{"compound": "PbSiGe2", "space_group": "Pmm2", "method": "HSE06", "volume [Å³/atom]": 26.1}
{"compound": "cubic perovskite SrNbO3", "space_group": "Pm-3m", "method": "r²SCAN", "volume [Å³/atom]": 13.2, "experiment": "SrNbO3 (Pnma): volume 13.07 Å³/atom (diffraction)"}
{"compound": "Rh(Se2O5)(SeO4)", "space_group": "Cc", "method": "r²SCAN", "volume [Å³/atom]": 14.0}
{"compound": "TiZrNiSi3", "space_group": "Amm2", "method": "BEEF-vdW", "volume [Å³/atom]": 15.3}